First-principles data

r²SCAN gives tetragonal PtAg2Au9 [P4/mmm] a mean atomic volume of 17.3 Å^3/atom.
r2SCAN+rVV10 predicts that Ba4AuBi2As2 [C2/m] has a mean atomic volume of 35.2 Å^3/atom.
BEEF-vdW predicts that orthorhombic mercury telluride (HgTe) [Pnma] has a mean atomic volume of 38.1 Å^3/atom. In the lab, HgTe (F-43m) shows a volume of 33.70 Å³/atom (diffraction).
MACE-MPA-0 (machine-learned potential) predicts that orthorhombic In3NbO4 [Imm2] has a mean atomic volume of 19.4 Å^3/atom.